{"compound": "cubic ZrRhSb", "space_group": "F-43m, no. 216", "system": "electrons", "method": "HSE06+SOC", "Seebeck coefficient at 600 K (doping 1e+18 per cm³) [μV/K]": -731, "Seebeck coefficient at 600 K (doping 1e+19 per cm³) [μV/K]": -532, "Seebeck coefficient at 600 K (doping 1e+20 per cm³) [μV/K]": -335, "Seebeck coefficient at 600 K (doping 1e+21 per cm³) [μV/K]": -150}
{"compound": "Na2WO4", "space_group": "Fd-3m", "method": "HSE06 hybrid DFT", "calculated band gap [eV]": 6.71}
{"compound": "tetragonal LiZr8CoPd8Pb8", "space_group": "P-42m, no. 111", "method": "r2SCAN meta-GGA", "energy above competing phases [meV/atom]": 69, "states at Fermi level [per eV per atom]": 0.28}
{"compound": "cubic RbK2P", "space_group": "Fm-3m, no. 225", "method": "HISS", "remark": "doubtful", "hole mass (harmonic mean over directions) [m_e]": 1.167}
{"compound": "Mg3Cd3Se5Te", "space_group": "P3m1", "system": "-2.4% uniaxial strain along [0001]", "method": "HSE06 hybrid DFT", "remark": "without LO-TO splitting", "highest zone-center phonon [cm-1]": 313}
{"compound": "hexagonal SrHOI", "space_group": "P63mc, no. 186", "system": "-1% biaxial strain in the (0001) plane", "method": "r2SCAN meta-GGA", "lowest optical phonon at the zone centre (negative if imaginary) [cm⁻¹]": 30.25, "mean electronic relative permittivity": 3.288, "long-wavelength refractive index (mean over directions)": 1.813, "birefringence (extraordinary less ordinary index)": -0.007}
{"compound": "orthorhombic HgCd2Te2Se (100)", "space_group": "Cmc21, no. 36", "system": "top layer Te, then Cd", "method": "r2SCAN+rVV10", "surface energy [J/m2]": 0.34}
{"compound": "CuSeO3", "space_group": "P-1", "system": "at 2 GPa", "method": "HSE06+D3(BJ)", "remark": "not the ground state", "magnetic moment [μB/atom]": 0.20, "measured": "CuSeO3 (Pnma) at ambient pressure: saturation moment per atom 0.16 μB (powder, SQUID magnetometry in 1 T)"}
{"compound": "SrPdAu4In", "space_group": "I-4m2", "method": "r2SCAN meta-GGA", "resistivity times mean free path along worst axis [×10⁻¹⁶ Ω m²]": 20.8}
{"compound": "tetragonal Mg2TeSe", "space_group": "I-42d, no. 122", "system": "holes", "method": "r2SCAN+SOC", "highest power factor over relaxation time (300 K) [×10¹⁰ W/(m K² s)]": 10, "highest power factor over relaxation time (600 K) [×10¹⁰ W/(m K² s)]": 23, "highest power factor over relaxation time (900 K) [×10¹⁰ W/(m K² s)]": 29}
{"compound": "monoclinic Co2Al9(101) covered by hexagonal Sr(0001)", "method": "r2SCAN+rVV10", "work of separation [J/m²]": 1.70, "shortest distance across [Å]": 2.99, "contact potential [eV]": -1.29}
{"compound": "monoclinic LaPtO3", "space_group": "C2/m, no. 12", "method": "r2SCAN meta-GGA", "elastic constant (C11) [GPa]": 223, "elastic constant (C12) [GPa]": 98.9, "elastic constant (C13) [GPa]": 112, "elastic constant (C22) [GPa]": 243, "elastic constant (C23) [GPa]": 186, "elastic constant (C33) [GPa]": 298}
{"compound": "orthorhombic KCuZrSe3", "space_group": "Cmcm, no. 63", "method": "HSE06+SOC", "undoped conductivity over relaxation time (a, 600 K) [×10¹⁸ per Ω m s]": 0.0023, "undoped conductivity over relaxation time (a, 900 K) [×10¹⁸ per Ω m s]": 0.086, "undoped conductivity over relaxation time (c, 600 K) [×10¹⁸ per Ω m s]": 0.00055, "undoped conductivity over relaxation time (c, 900 K) [×10¹⁸ per Ω m s]": 0.021}
{"compound": "tetragonal NiCu", "space_group": "P4/nmm, no. 129", "method": "r2SCAN meta-GGA", "interband ε2 (3 eV)": 9.9, "interband ε2 (5 eV)": 4.6}
{"compound": "monoclinic LiC2O2", "space_group": "C2/m, no. 12", "system": "H interstitial", "method": "r2SCAN with HSE06 band edges", "emission width at 300 K (electron capture at charge 0) [eV]": 0.81}
{"compound": "tetragonal TaN (tantalum mononitride)", "space_group": "I41md, no. 109", "method": "r2SCAN meta-GGA", "electronic permittivity": 19.3, "ionic permittivity": 2.82, "refractive index": 4.39, "birefringence": 0.251, "reflectance below the gap": 0.396, "electronic polarisability [Å³ per formula unit]": 4.42, "measured": "TaN (phase not stated): refractive index 3.343 (film, at 632.8 nm)"}
{"compound": "monoclinic Ra4AsBr4", "space_group": "C2/m, no. 12", "method": "r2SCAN+rVV10", "interband ε2 (0.5 eV)": 1.3, "interband ε2 (0.75 eV)": 2.0, "interband ε2 (1 eV)": 1.0, "interband ε2 (1.25 eV)": 1.8, "interband ε2 (1.5 eV)": 1.6, "interband ε2 (2 eV)": 0.54}
{"compound": "cubic BaSrNb2O6", "space_group": "Fm-3m, no. 225", "system": "at 10 GPa", "method": "DFT (PBEsol)", "lowest optical phonon at the zone centre (negative if imaginary) [cm⁻¹]": 43.71}
{"compound": "monoclinic Tl2RhF8", "space_group": "C2/m, no. 12", "method": "r2SCAN meta-GGA", "formation energy [eV/atom]": -1.88}
{"compound": "6H-perovskite Ba3LuRu2O9", "method": "r2SCAN and HSE06", "strongest infrared line [cm-1]": 601, "strongest infrared line's intensity [km/mol]": 4011, "total infrared intensity [km/mol]": 16580, "highest polar longitudinal frequency [cm-1]": 726}
{"compound": "Sr3Ta2O8", "space_group": "C2/c", "method": "r2SCAN meta-GGA", "elastic constant (C11) [GPa]": 129, "elastic constant (C12) [GPa]": 80.8, "elastic constant (C13) [GPa]": 55.1, "elastic constant (C22) [GPa]": 157, "elastic constant (C23) [GPa]": 81.3, "elastic constant (C33) [GPa]": 162}
{"compound": "orthorhombic Sc3AlO", "space_group": "Cmcm, no. 63", "method": "r2SCAN meta-GGA", "elastic constant (C44) [GPa]": 88.5, "elastic constant (C55) [GPa]": 76.0, "elastic constant (C66) [GPa]": 83.5}
{"compound": "tetragonal Bi2O2S (bismuth oxysulphide)", "space_group": "I4/mmm, no. 139", "system": "electrons", "method": "r2SCAN+SOC", "remark": "The undoped crystal's own electrons and holes change the coefficient by 10 μV/K or more up to 10¹⁸ per cm³ at 900 K, and the second set's often at heavier doping and lower temperature too. Those values hang on the gap, and on giving electrons and holes the same relaxation time. r2SCAN usually makes a gap too narrow. HSE06 gives these bands a gap of 1.27 eV", "highest power factor over relaxation time (300 K) [×10¹⁰ W/(m K² s)]": 4.0, "highest power factor over relaxation time (600 K) [×10¹⁰ W/(m K² s)]": 14, "highest power factor over relaxation time (900 K) [×10¹⁰ W/(m K² s)]": 28}
{"compound": "TiPdCu4", "space_group": "F-43m", "method": "r2SCAN meta-GGA", "electrons per atom (filled shells, Ti 3d)": 2.9, "band centre from the Fermi level (filled shells, Ti 3d) [eV]": -1.97, "electrons per atom (filled shells, Pd 4d)": 9.4, "band centre from the Fermi level (filled shells, Pd 4d) [eV]": -3.17, "electrons per atom (filled shells, Cu 3d)": 9.7, "band centre from the Fermi level (filled shells, Cu 3d) [eV]": -3.24}
{"compound": "rhombohedral Sc2CF2", "space_group": "R-3m, no. 166", "system": "+2.25% shear strain between [11-20] and [0001]", "method": "B1WC", "calculated smallest direct gap [eV]": 2.411}
{"compound": "cubic ZrVZn4", "space_group": "F-43m, no. 216", "method": "r2SCAN meta-GGA", "mean Bader basin volume (Zr) [Å³]": 15.6, "mean Bader basin volume (V) [Å³]": 14.4, "mean Bader basin volume (Zn) [Å³]": 15.4}
{"compound": "tetragonal MnPd2", "space_group": "P4/mmm, no. 123", "method": "r2SCAN meta-GGA", "volume [Å³/atom]": 14.8}
{"compound": "tetragonal Ac2O2Te", "space_group": "I4/mmm, no. 139", "method": "r2SCAN meta-GGA", "hole mass (in the ab plane) [m_e]": 0.45, "hole mass (along c) [m_e]": 3.0}
{"compound": "SrPdP", "space_group": "P63/mmc", "system": "(10-12) surface, ending in PdP over 2 Sr", "method": "r2SCAN meta-GGA", "work function [eV]": 3.64}
{"compound": "orthorhombic Sc3OsO", "space_group": "Cmcm, no. 63", "method": "r2SCAN meta-GGA", "nearest neighbours (Sc–O) [Å]": 2.17, "nearest neighbours (Sc–Os) [Å]": 2.70}
{"compound": "Hf2TiTe4", "space_group": "C2/m", "method": "r2SCAN meta-GGA", "mean field temperature [K]": 215, "magnon bandwidth [meV]": 117}
{"compound": "tetragonal BaSr2Ca2F10", "space_group": "I4/mmm, no. 139", "method": "r2SCAN+SOC", "r2SCAN gap with the coupling [eV]": 7.18}